First-principles data

KLiO (C2/c, #15) was studied in HSE06, where its calculated bandgap energy equals 3.60 eV.
Cd2AsCl (R-3m, #166) (pressurized to 6 GPa) was studied in PBE+D3(BJ), where its calculated bandgap energy equals 0.00 eV.
zinc oxide (ZnO) was studied in HSE06@PBE, where its calculated bandgap energy equals 2.58 eV. As measured, it has a band gap of 3.4 eV (wurtzite, 300 K).
zircon-type scandium vanadate was studied in HSE06, where its calculated bandgap energy equals 4.17 eV. In the lab, ScVO4 (I41/amd) shows an optical gap of 3.49 eV (77 K, lowest band of the luminescence excitation spectrum).
Cs2PtI6 (Fm-3m) was studied in HSE06@PBE, where its calculated bandgap energy equals 1.27 eV. Measurements on Cs2PtI6 (Fm-3m) find an optical gap of 1.3 eV (powder, UV-vis-NIR with integrating sphere).
Within HSE06, RaBaGe (Pnma, #62) is found to have a calculated bandgap energy of 0.40 eV.
CH3I (Pnma) was studied in r2SCAN+rVV10, where its calculated bandgap energy equals 3.57 eV.
AlB2-type hafnium diboride (P6/mmm, #191) was studied in LDA (VWN), where its calculated bandgap energy equals 0.00 eV. Measurements on HfB2 (P6/mmm) find a band gap of 0 eV (a metal, no gap).
Ca2La2N3 (R-3m) was studied in r2SCAN, where its calculated bandgap energy equals 0.00 eV.
Within PBE, V2MoB6 (P6/mmm, #191) is found to have a calculated bandgap energy of 0.00 eV.
Within HSEsol, CuAgBr2 (P4/mmm, #123) is found to have a calculated bandgap energy of 1.65 eV.
Within HSE03, aluminum arsenide (AlAs) (+1.5% biaxial strain parallel to (110)) is found to have a calculated bandgap energy of 1.84 eV. In experiments on unstrained AlAs (F-43m), the band gap is 2.16 eV (298 K).
Tl2ZnF4 (I4/mmm, #139) was studied in r2SCAN, where its calculated bandgap energy equals 3.99 eV.
Within HSE06, Bi2SbS3 (P3m1) is found to have a calculated bandgap energy of 0.00 eV.
Within r2SCAN, CaMgZr2N4 (I-4m2, #119) is found to have a calculated bandgap energy of 0.66 eV.
Within r2SCAN+U+rVV10, RbVMoBr6 (P3m1, #156) is found to have a calculated bandgap energy of 2.32 eV.
indium nitride (InN) (+3.6% biaxial strain parallel to (0001)) was studied in HSE06+D3(BJ) (remark: doubtful: the step to a band edge, which was taken from another method's bands, may not hold here), where its calculated bandgap energy equals 0.45 eV. In the lab, unstrained InN (wurtzite, P63mc) shows a band gap of 0.69 eV (0 K).
Within HSE06, KHgBr (P4/nmm) is found to have a calculated bandgap energy of 4.19 eV.
Within PBE, Ni2Mn5O12 (P-1, #2) is found to have a calculated bandgap energy of 0.65 eV.
Within LDA, CoRuAl2 (P4/mmm, #123) ((2+2) SL) is found to have a calculated bandgap energy of 0.00 eV.
Within GLLB-SC, the (11-20) face of ordered Mg0.5Hg0.5Se0.5Te0.5 (R3m, #160) (film 6.7 angstroms in thickness) is found to have a calculated bandgap energy of 2.53 eV.
Within HSE06, Ba2MgUO6 (Fm-3m, #225) is found to have a calculated bandgap energy of 4.04 eV.
Zr2CoH5 (I4cm, #108) was studied in r2SCAN, where its calculated bandgap energy equals 0.00 eV.
SnGe2Te3 (I4/mmm, #139) was studied in PBEsol (remark: doubtful: the gap is so narrow that the bands may be crossed or inverted), where its calculated bandgap energy equals 0.07 eV.
Within HSE06, SnF2 (Fm-3m) is found to have a calculated bandgap energy of 4.36 eV.
Within HSE06, Ca2Ga2O5 (Ima2, #46) is found to have a calculated bandgap energy of 4.02 eV.
Within RPBE, CuTiS2 (P-3m1) is found to have a calculated bandgap energy of 0.00 eV.
Within revPBE, a two-dimensional (2D) nanosheet of YCI is found to have a calculated bandgap energy of 0.00 eV.
AlSb (F-43m) was studied in HSE06, where its calculated bandgap energy equals 1.76 eV. Measurements on it find a band gap of 1.6 eV (300 K).
Within r2SCAN, KNaSO4 (P3m1, #156) is found to have a calculated bandgap energy of 6.06 eV.
Within r2SCAN, ScCr2Al4 (I4/mmm, #139) is found to have a calculated bandgap energy of 0.00 eV.
Within r2SCAN, PaPtSi (P-6m2) is found to have a calculated bandgap energy of 0.00 eV.